Experimental results

LuPO4 (I41/amd, Z = 4, diffraction) by measurement -> volume of the conventional unit cell 273.6 Å³
YCrO4 (I41/a, 24 atoms per cell, synchrotron powder XRD) by measurement -> volume of the conventional unit cell 281.5 Å³
N2H8PO3F (Pna21, 60 atoms per cell, 260 K, diffraction) by measurement -> volume of the conventional unit cell 541.6 Å³
CoFeMnGe (quaternary Heusler, Y type, F-43m, Z = 4, quoted from earlier experiment) by measurement -> volume of the conventional unit cell 191.1 Å³